Formula  Space group  experimental value  Functional  Result
β-K2SO4-type CoRb2Cl4  -  -  r2SCAN+U+rVV10  gap slope with pressure -67.6 meV/GPa; computed gap slope with log volume 1.10 eV; computed least direct gap slope with log volume 0.99 eV; log moment slope with log volume 0.00; hydrostatic bulk modulus 16.2 GPa
WN2  Fd-3m, #227  -  DFT (r2SCAN)  gap slope with pressure 19.4 meV/GPa; computed gap slope with log volume -2.55 eV; computed least direct gap slope with log volume -2.56 eV; hydrostatic bulk modulus 131 GPa
Cu2O3H3Cl  C2/m, #12  -  DFT (r2SCAN)  gap slope with pressure 2.5 meV/GPa; computed gap slope with log volume -0.18 eV; computed least direct gap slope with log volume 1.03 eV; log moment slope with log volume -0.03; hydrostatic bulk modulus 72.3 GPa
ilmenite-type SnTiO3  R-3, #148  bulk modulus 23 GPa (synchrotron powder diffraction in a diamond anvil cell to 19 GPa)  r2SCAN+rVV10  gap slope with pressure -168 meV/GPa; computed gap slope with log volume 4.17 eV; computed least direct gap slope with log volume 4.35 eV; hydrostatic bulk modulus 24.8 GPa
LiBrO4·3H2O  P63mc  -  r2SCAN+rVV10  gap slope with pressure -119 meV/GPa; computed gap slope with log volume 3.03 eV; computed least direct gap slope with log volume 3.27 eV; hydrostatic bulk modulus 25.4 GPa
Sn2MnLa6S14  P3, #143  -  DFT (r2SCAN)  gap slope with pressure -5.4 meV/GPa; computed gap slope with log volume 0.32 eV; log moment slope with log volume 0.00; hydrostatic bulk modulus 58.6 GPa
Sn2Ge2O7  P-1, #2  -  DFT (r2SCAN)  gap slope with pressure 49.0 meV/GPa; computed gap slope with log volume -4.04 eV; computed least direct gap slope with log volume -3.95 eV; hydrostatic bulk modulus 82.5 GPa
SnAl2FeO6  P1, #1  -  r2SCAN+U  gap slope with pressure 5.0 meV/GPa; computed gap slope with log volume -0.99 eV; computed least direct gap slope with log volume -1.05 eV; log moment slope with log volume 0.02; hydrostatic bulk modulus 199 GPa